Calculated properties

Ga₂Nb₄C (space group Fd-3m)
functional: r²SCAN
average QTAIM charge of Nb: 0.91 e
average QTAIM charge of Ga: -0.88 e
average QTAIM charge of C: -1.88 e

CaIrGe2 (space group Immm)
functional: r²SCAN
average QTAIM charge of Ca: 1.40 e
average QTAIM charge of Ir: -1.26 e
average QTAIM charge of Ge: -0.07 e

PdRhMnGe (space group I-4m2)
functional: r²SCAN
n(Ge 4s) per atom summed over filled states: 1.4
germanium 4s band centre (filled states only, Fermi level at zero): -9.89 eV
n(Ge 4p) per atom summed over filled states: 3.0
germanium 4p band centre (filled states only, Fermi level at zero): -4.58 eV

Cr₃O₈ (space group Pnnm)
functional: r2SCAN + SOC
spin magnetisation: 0.15 T

Cr₂Mg₃O₇ (space group Cmc2₁)
functional: r2SCAN+U
phonon mean free path at 50% cumulative lattice thermal conductivity at 300 K (BTE, r2SCAN+U): 31.1 nm
four-phonon contribution to the total scattering rate of heat-carrying phonons at 300 K (BTE, r2SCAN+U): 10.7 %

ε-InSe (space group P-6m2), uniaxially strained by +2.4% along [0001]
functional: rVV10
remark: doubtful: differences from other cells or methods may come from unequal k-meshes, smearings or other settings; without LO-TO splitting
highest-frequency Γ mode without LO–TO splitting: 212 cm^-1
experimental value: unstrained InSe (P-6m2): highest zone-centre phonon = 226 cm⁻¹ (Raman scattering)

Co₄Ir₂VTa₃ (space group Amm2)
functional: r²SCAN
mean atomic volume: 13.4 Å³ per atom

Ir₄NiCo (space group P4/mmm)
functional: HSE06
remark: doubtful
lowest q = 0 optical phonon frequency ν_opt (minus sign if imaginary): 61.26 cm^-1